DFT results

We ran ωB97X on Ag1 Au1 Cl5 F1 K2 in Fmm2 and found that its calculated minimum vertical band gap is 6.173 eV.
When gamma-GaSe in R3m is calculated with HSE06+D3, the calculated minimum vertical band gap is 1.893 eV. As measured, it has a band gap of 2.0 eV.
When C2H8FN4O4P in Cc (-1.5% uniaxial deformation along [001]) is calculated with HSE06+D3, the calculated minimum vertical band gap is 6.705 eV, the E(ε) − E(0) is 0.169 meV atom⁻¹ and the uniaxial stress (tension positive) is -0.370 GPa.
We ran HSE06 on palmierite-type Ba3Nb2O8 in R-3m (1.5 GPa) and found that its calculated minimum vertical band gap is 6.330 eV.